First-principles data

Task: estimate the HSE06 hybrid DFT result for wolframite-type ScNbO4 (P2/c).
Answer: calculated energy band gap 5.1 eV
Measurements on ScNbO4 (P2/c) find an optical gap of 4.8 eV (from a fit with excitons, not a Tauc plot, at room temperature, by diffuse reflectance, on a powder).

Q: What does GW (G0W0 from PBEsol) give for GaBPSb (P3m1)?
A: The calculated energy band gap is 1.2 eV.

Q: What does r2SCAN meta-GGA give for Ca2BiH2 (I4/mmm)?
A: The calculated energy band gap is 0.0 eV.

Task: estimate the HSE03 result for paraelectric lithium niobate.
Answer: calculated energy band gap 3.5 eV
As measured, LiNbO3 (ferroelectric, congruent, R3c) has an optical gap of 3.94 eV (UV-VIS absorption).

Q: What does r2SCANh give for KLiTe (P4/nmm)?
A: The calculated energy band gap is 3.7 eV.

Task: estimate the HSE06 hybrid DFT result for Cs2Sn2S5 (P-43m).
Answer: calculated energy band gap 3.1 eV

Task: estimate the B3LYP result for wurtzite mercury selenide (P63mc) (remark: doubtful: the k-mesh, or the interpolation on it, may be too coarse).
Answer: calculated energy band gap 0.4 eV
In the lab, HgSe (F-43m) shows a band gap of 0.0 eV (zero-gap material).

Task: estimate the HSE06 hybrid DFT result for Te7Br2 (C2/m).
Answer: calculated energy band gap 0.0 eV

Q: What does DFT (PBEsol) give for WZ indium phosphide?
A: The calculated energy band gap is 0.6 eV.
Experiment gives InP (P63mc) a band gap of 1.42 eV (nanostructure, 300 K, photoluminescence).

Q: What does r2SCAN meta-GGA give for rock salt cadmium telluride?
A: The calculated energy band gap is 0.0 eV.
As measured, CdTe (phase not stated) has a band gap of 1.5 eV (unstressed).

Task: estimate the DFT (PBEsol) result for NaSrMgAg (P4/nmm).
Answer: calculated energy band gap 0.0 eV

Task: estimate the GW (G0W0 from PBE) result for half-Heusler TaFeSb (F-43m).
Answer: calculated energy band gap 0.6 eV
When it is measured, the band gap is 0.53 eV (room-temperature FTIR reflectance).

Task: estimate the DFT (PBEsol) result for a sheet of Mo2S3Se.
Answer: calculated energy band gap 1.7 eV

Q: What does HSE06 hybrid DFT give for antimony sulfoiodide (R-3m)?
A: The calculated energy band gap is 1.7 eV.
Measurements on SbSI (paraelectric orthorhombic Pnma) find a band gap of 1.89 eV (single crystal, 300 K, optical absorption spectroscopy).

Q: What does HSE06@PBE give for BN (F-43m) (-1.5% biaxial strain in the (001) plane)?
A: The calculated energy band gap is 5.7 eV.
In experiments on unstrained BN (cubic (zincblende), F-43m), the band gap is 6.0 eV (indirect).

Task: estimate the DD-r2SCANH with spin-orbit coupling result for NaIO2F2 (Cmcm).
Answer: calculated energy band gap 8.2 eV

Task: estimate the AM05 result for α2-trititanium aluminide (at 1.5 GPa).
Answer: calculated energy band gap 0.0 eV
In the lab, Ti3Al (P63/mmc) at ambient pressure shows a band gap of 0 eV (metallic, no gap).

Task: estimate the r2SCAN+rVV10 result for BaIr2 (P6/mmm).
Answer: calculated energy band gap 0.0 eV

Task: estimate the r2SCAN meta-GGA result for Si2GeSn (P-4m2) (-1.5% biaxial strain in the (001) plane).
Answer: calculated energy band gap 0.4 eV

Task: estimate the HSEsol result for CsBaPS4 (Pnma).
Answer: calculated energy band gap 3.4 eV

Q: What does HSE06@PBE give for CdZn5S4Se2 (P3m1)?
A: The calculated energy band gap is 2.3 eV.

Task: estimate the r2SCANh result for strontium stannate (Imma).
Answer: calculated energy band gap 3.5 eV
Experiment gives SrSnO3 (Pnma) an optical gap of 3.88 eV (298 K, direct allowed transition, undoped, UV-visible absorption).

Task: estimate the r2SCAN+rVV10 result for Si7PH7 (Pm).
Answer: calculated energy band gap 1.8 eV

Q: What does r2SCAN+rVV10 give for CsIO4 (I41/a)?
A: The calculated energy band gap is 3.4 eV.

Task: estimate the HSE06 hybrid DFT result for half-Heusler lithium zinc arsenide.
Answer: calculated energy band gap 1.7 eV
In experiments on it, the band gap is 1.51 eV.

Q: What does r2SCAN meta-GGA give for PbSnO2Te (I4mm) (on the lattice of PbSnO2Se)?
A: The calculated energy band gap is 0.0 eV.

Task: estimate the HSE06 hybrid DFT result for Na2BiSb (P212121).
Answer: calculated energy band gap 0.6 eV

Q: What does HSE06 hybrid DFT give for K3NaPd2Te4 (Pmm2)?
A: The calculated energy band gap is 0.7 eV.

Q: What does DD-r2SCANH with spin-orbit coupling give for barium copper sulfur fluoride (Cmcm)?
A: The calculated energy band gap is 2.9 eV.
As measured, BaCuSF (P4/nmm) has a band gap of 3.2 eV (298 K, bulk, undoped).

Q: What does HSE06@PBE give for ilmenite-type magnesium metagermanate?
A: The calculated energy band gap is 5.7 eV.
When MgGeO3 (Pbca) is measured, the optical gap is 5.68 eV (polycrystal, 295 K, diffuse reflectance).

Q: What does r2SCAN+rVV10 give for K3PtAu2 (Cmcm)?
A: The calculated energy band gap is 0.0 eV.

Q: What does r2SCAN meta-GGA give for YIr2 (Fd-3m) (on the lattice of YAl2)?
A: The calculated energy band gap is 0.0 eV.
Measurements on unstrained YIr2 (Fd-3m) find a band gap of 0 eV (a metal, no gap).